[r²SCAN+rVV10 with HSE06 band edges] Pmmn Cu3Ge(100) on P42/mnm MgSb2O6(101) (remark: this method failed a lab check: a barrier's change between two metals on one substrate): Schottky barrier to the conduction band = 0.0162 eV, Schottky barrier to the valence band = 3.26 eV
[DFT-PBEsol] Mo2VB2 (space group #127) (remark: without LO-TO splitting): highest Γ-point phonon frequency = 687 cm⁻¹
[DFT-r2SCAN] Pt2Co2N (space group #139): net spin moment = 0.79 μB/atom
[r²SCAN+rVV10] Ba4As2IBr (space group #10): b-axis hole mass m_h,b = 1.7 mₑ, m_h at 3° to the (100) plane normal = 5.9 mₑ, hole effective mass at 3° from the c axis = 12 mₑ
[DFT-r2SCAN] Pa2Ni9P (space group R3m): E_form = -0.45 eV per atom
[DFT-HSE06] ullmannite-type BiIrTe: computed band gap E_g = 1.04 eV
[vdW-DF-cx] Ti5Si3 (space group P63/mcm): elastic stiffness coefficient c33 = 282 GPa, elastic stiffness coefficient c44 = 96.0 GPa, elastic stiffness coefficient c66 = 87.6 GPa [measured: C33 = 268 GPa (hexagonal Ti5Si3, 298 K), C44 = 93 GPa (hexagonal Ti5Si3, 298 K), C66 = 89.3 GPa (single crystal, rectangular parallelepiped resonance)]
[rVV10] B2 RuTi: E_form = -0.75 eV per atom [measured: formation enthalpy = -154 kJ/mol (by calorimetry)]
[DFT-r2SCAN] Sc3Co7Ni2 (space group R-3m): net spin moment = 0.82 μB/atom
[DFT-HSE06] GeV2O4F2 (space group #62): computed band gap E_g = 3.14 eV
[DFT-r2SCAN] PuSbO5 (space group #15): mean atomic volume = 13.8 Å3/atom
[DFT-r2SCAN] MoTa2N5 (space group #5), without spin polarization: mean atomic volume = 12.5 Å3/atom
[r²SCAN+rVV10] C8H6N2O4 (space group C2221): single-crystal elastic constant C11 = 19.8 GPa, single-crystal elastic constant C12 = 6.7 GPa, single-crystal elastic constant C13 = 17.7 GPa, single-crystal elastic constant C22 = 42.8 GPa, single-crystal elastic constant C23 = 9.5 GPa, single-crystal elastic constant C33 = 32.1 GPa
[DFT-r2SCAN] Zn3CdS4 (space group #38), (001) biaxial strain, ε = -1.6%: strain energy per atom = 2.725 meV atom⁻¹, average of the two in-plane principal stresses (tension taken as positive) = -1.323 GPa
[r²SCAN+rVV10] CaSr7P4 (space group #160): E_form = -1.01 eV per atom
[DFT-r2SCAN] δ1-ZnLiPO4: energy separation between the two highest valence bands = 0.00 eV
[HSEsol] Ga2AgNaTe4 (space group #82): lowest ω_opt(Γ) (< 0 if imaginary) = 27.02 cm⁻¹
[DFT-HSE06] TlSr2IO6 (space group #146) (remark: doubtful: it includes the strain energy of another functional's geometry): E_form = -1.58 eV per atom
[DFT-r2SCAN] LiGeP (space group #160) (remark: doubtful): harmonic average of the effective mass of holes over crystal directions = 0.279 mₑ
[r²SCAN+rVV10] C20H17F5N2O2 (space group P1): single-crystal elastic constant C11 = 23.1 GPa, single-crystal elastic constant C12 = 4.8 GPa, single-crystal elastic constant C13 = 10.3 GPa, single-crystal elastic constant C22 = 15.3 GPa, single-crystal elastic constant C23 = 10.1 GPa, single-crystal elastic constant C33 = 20.6 GPa
[DFT-r2SCAN] Ce2Co15Al2 (space group R-3m) (remark: metallic, and in good metals electrons carry most of the heat): bulk/shear modulus ratio = 2.97, speed of longitudinal sound waves = 5.21 km s⁻¹, speed of sound (transverse waves) = 2.51 km s⁻¹, mean sound velocity v_m = 2.82 km s⁻¹, Debye temperature (Θ_D) = 357 K, amorphous limit of the lattice thermal conductivity = 1.0 W/m-K
[PBEsol, with the gap widened to HSE06's] InSbS3 (space group Pnma): electronic dielectric constant with a scissor shift to the HSE06 band gap = 8.8, static permittivity ε_s (HSE06-corrected band gap) = 25.8
[DFT-r2SCAN] ZnCu6Ti (space group #12): DOS at E_F = 0.34 per eV per atom
[DFT-HSE06] SrCuS0.767Te0.233F (space group #129), substitutionally disordered alloy: computed band gap E_g = 2.74 eV